DFT results

We ran DFT (PBE) on Cs2AuAs (Cmcm) and found that its mean atomic volume is 39 Å^3/atom.

We ran DFT-LDA on Sc3RuC4 (Immm) and found that its mean atomic volume is 11 Å^3/atom. Experimentally, it has a volume of 11.51 Å³/atom (293 K, diffraction).

We ran r²SCAN+U on rhombohedral Bi2 Mn1 Ni1 O6 (R3) and found that its mean atomic volume is 12 Å^3/atom.

We ran DFT-LDA on half-Heusler TiCoSb (at 8 GPa) and found that its mean atomic volume is 15 Å^3/atom.

We ran PET-OMat-S (machine-learned potential) on rhombohedral C3 Si2 (R3m) and found that its mean atomic volume is 10 Å^3/atom.

We ran vdW-DF2 on NaCl-type GaN and found that its mean atomic volume is 11 Å^3/atom. In the lab, GaN (P63mc) shows a volume of 11.52 Å³/atom (diffraction).

When orthorhombic Ba1 Cu1 Fe1 S3 (Ama2) is calculated with DFT (r2SCAN), the mean atomic volume is 22 Å^3/atom.

We ran hybrid DFT (HSE06) on rhombohedral Li1 Nb1 O6 W1 (R3) and found that its mean atomic volume is 12 Å^3/atom. In the lab, Li1 Nb1 O6 W1 (P-421m) shows a volume of 11.29 Å³/atom (diffraction).